Computed values

Calculations on P-3m1 SrMg2N2(10-11) on P42/mmc PtS(101) with r2SCAN+rVV10 yield a work of separation of 1.24 J m⁻², a shortest interfacial contact distance of 2.36 Å and an interface dipole potential of -2.57 eV.
With MACE-MPA-0 (machine-learned potential), we obtain for ZnPdRuBa2 in Imm2, no. 44 (remark: without LO-TO splitting) a highest phonon wavenumber at q = 0 (without LO–TO splitting) of 159 cm-1.
Calculations on MnTeS2 in R-3m, no. 166 (-1% biaxial strain in the (0001) plane) with HSE yield a total magnetic moment per atom of 0.99 μB per atom.
With WC, we obtain for L12 Co3Ti in Pm-3m, no. 221 (-2.4% biaxial strain in the (110) plane) a largest atomic spin magnetic moment of 0.321 μ_B.
With GGA-PBEsol, we obtain for AlGa3P2Sb2 in R3m, no. 160 (+2.4% uniaxial strain along [11-20]) a lowest optical phonon frequency at Γ (imaginary shown as negative) of 38.51 cm-1.
Calculations on pyrochlore In2Ge2O7 with HSE06 with spin-orbit coupling yield an electron density-of-states effective mass on the n side of 0.25 m_e and a calculated smallest vertical gap relative to the band gap Eg of 0.01 eV.
Calculations on BaGaBO3F2 in P63/m, no. 176 (at 600 K) with r²SCAN yield a frequency below which phonons contribute 50% of κL of 56 cm-1 and a frequency below which phonons contribute 90% of κL of 258 cm-1.
With r²SCAN, we obtain for BaCaPtSi3 in Fmmm a resistivity–mean free path product along the worst axis of 68.5 ×10⁻¹⁶ Ω m².
With HSE, we obtain for SnSrS2 in P4/mmm, no. 123 a calculated bandgap of 0.26 eV.
Calculations on SnSr4S5 in I4, no. 79 with r²SCAN yield a NLO coefficient d_powder of 7.06 pm/V, a max. d_SHG (all polarizations parallel) of 11.7 pm/V and a nonlinear optical Miller delta δM of 0.082 pm/V.
With r2SCAN+D4, we obtain for halite (NaCl) (remark: without LO-TO splitting) a highest phonon wavenumber at q = 0 (without LO–TO splitting) of 178 cm-1. In the lab, NaCl (Fm-3m) shows a highest zone-centre phonon of 164 cm⁻¹ (film, far-infrared transmission).
Calculations on Nb2Rh3Ir3 in Pmmm with r²SCAN yield an optical reflectivity R at 450 nm of 67 %, an optical reflectivity R at 550 nm of 62 %, an optical reflectivity R at 633 nm of 65 % and an optical reflectivity R at 650 nm of 65 %.
With r²SCAN, we obtain for GaSbO3 in Cc, no. 9 a ΔE_hull of 67 meV/atom, a cohesive energy of 4.46 eV atom⁻¹, a volumetric mass density of 5.37 g cm⁻³ and a formation enthalpy with spin-orbit coupling of -1.673 eV atom⁻¹.
Calculations on GaCd2NaSe3S in Cm, no. 8 with GGA-PBEsol yield a lowest optical phonon frequency at Γ (imaginary shown as negative) of 45.58 cm-1.
With r²SCAN, we obtain for Ga4Ru4Sr3 in I-43m, no. 217 a magnitude of the Ru quadrupole coupling constant of 72.6 MHz, a maximum ruthenium nuclear quadrupole resonance (NQR) frequency of 21.8 MHz, a zz component of the Ga electric-field-gradient tensor in its principal axis system of -10.6 ×10²¹ V/m², an EFG asymmetry parameter η at the Ga site of 0.00, a magnitude of the Ga quadrupole coupling constant of 43.9 MHz and a maximum gallium nuclear quadrupole resonance (NQR) frequency of 21.9 MHz.
With r2SCAN+rVV10 shifted to the HSE06 gap, we obtain for InAgRb2Cl6 in R-3, no. 148 a long-wavelength index of refraction of 1.81, an ε∞ of 3.29, a refractive index at a wavelength of 589 nm of 1.86, a double refraction at long wavelengths of 0.010, a double refraction for 589 nm light of 0.011 and a direct absorption onset at α = 1 μm⁻¹ of 3.23 eV.
With GGA-PBEsol, we obtain for Pt2P3N in P21, no. 4 (-3% uniaxial strain along [010]) a mean atomic volume of 13.7 Å³/atom.
Calculations on ZnMgCaF6 in P-31c, no. 163 with r²SCAN yield a 298 K rms displacement ⟨u_c²⟩^(1/2) of fluorine atoms of 0.115 Å and a u_rms,⊥c(F, 298 K) of 0.106 Å.
Calculations on Ni7Co in P-6m2, no. 187 with GGA-PBEsol yield a VRH shear modulus G of 93.75 GPa, a polycrystalline Young's modulus (Hill) of 247.8 GPa, a second-order elastic constant C11 of 380.4 GPa, a second-order elastic constant C12 of 170.1 GPa, a second-order elastic constant C13 of 142.6 GPa and a second-order elastic constant C33 of 409.6 GPa.
Calculations on Fd-3m ZnAl2O4(100) on Fd-3m ZnGa2O4(100), fit 2 with r2SCAN+rVV10 yield a work of separation of 5.43 J m⁻², a shortest interfacial contact distance of 1.89 Å and an interface dipole potential of 0.496 eV.
With r²SCAN, we obtain for PrNiSb2 in P4/nmm a zz component of the Ni electric-field-gradient tensor in its principal axis system of 0.63 ×10²¹ V/m², an EFG asymmetry parameter η at the Ni site of 0.00, a magnitude of the Ni quadrupole coupling constant of 2.45 MHz and a maximum nickel nuclear quadrupole resonance (NQR) frequency of 1.23 MHz.
With r2SCAN+U+rVV10, we obtain for Cs3FeBr5 in I4/mcm a magnetization of 0.14 T.
With r²SCAN, we obtain for Au3ZrS4 in P-43m, no. 215 (remark: doubtful) a mean atomic volume of 26.3 Å³/atom.
With OFR2, we obtain for Sn7C in Pm, no. 6 an average DOS within approximately ±0.2 eV of the Fermi level of 0.214 states/eV per atom.
Calculations on PtIr2RuLa8 in P2/m, no. 10 with r²SCAN yield a volumetric mass density of 7.36 g cm⁻³.
With a dielectric-dependent hybrid with spin–orbit coupling, we obtain for the junction between KTa0.5Sb0.5O3 and PbHf0.5Ti0.5O3, pseudomorphic on SrTiO3(001) (remark: this method failed a lab check: barrier for electrons) a band offset CBM(PbHf0.5Ti0.5O3) − CBM(KTa0.5Sb0.5O3) of -0.796 eV.
Calculations on MgScGe2 in P4/mmm, no. 123 with r²SCAN yield a bulk modulus K of 77 GPa.
With r²SCAN, we obtain for BaGe2F6 in C2/c, no. 15 an elastic tensor component C44 of 19.4 GPa, an elastic tensor component C55 of 11.5 GPa, an elastic tensor component C66 of 15.5 GPa, an elastic tensor component C15 of 3.9 GPa, an elastic tensor component C25 of -5.3 GPa and an elastic tensor component C35 of 2.8 GPa.
Calculations on orthorhombic Pb2Sb2O7 in Ima2, no. 46 with GGA-PBEsol yield a calculated bandgap of 1.77 eV.
Calculations on LaBa2F8 in Immm, no. 71 with r²SCAN yield a width of the photon-energy range with hyperbolic dispersion of 0.38 eV and an average interband dielectric loss factor ε″ over the 800–2500 nm band of 1.8.
With GGA-PBEsol, we obtain for orthorhombic perovskite ZrSrO3 in Pnma, no. 62 (+2% biaxial strain in the (001) plane) a strain energy per atom of 9.097 meV/atom and an average in-plane stress (tensile positive) of 5.226 GPa.
Calculations on hexagonal MoSi2 with r2SCAN with spin–orbit coupling (remark: The undoped crystal's own electrons and holes change the coefficient by 10 μV/K or more up to 10¹⁹ per cm³ at 300 K, up to 10²⁰ at 600 K and up to 10²⁰ at 900 K, and the second set's often at heavier doping and lower temperature too. Those values hang on the gap, and on giving electrons and holes the same relaxation time. HSE06 gives these bands a gap of 0.54 eV) yield a σa/τ (undoped, 300 K) of 0.15 ×10¹⁸ per Ω m s, a σa/τ (undoped, 600 K) of 1.7 ×10¹⁸ per Ω m s, a σa/τ (undoped, 900 K) of 4.6 ×10¹⁸ per Ω m s, an intrinsic c-axis conductivity per unit relaxation time (σc/τ) at T = 300 K of 0.14 ×10¹⁸ per Ω m s, an intrinsic c-axis conductivity per unit relaxation time (σc/τ) at T = 600 K of 1.6 ×10¹⁸ per Ω m s and an intrinsic c-axis conductivity per unit relaxation time (σc/τ) at T = 900 K of 4.7 ×10¹⁸ per Ω m s.